LDA run on Ba5Bi2O2 in P4/mmm finished: volume = 32.1 Å³/atom
r²SCAN+D3 run on CdI2-type GeI2 in P-3m1 finished: volume = 35.9 Å³/atom; vs experiment: GeI2 (P-6m2): volume = 32.94 Å³/atom (diffraction)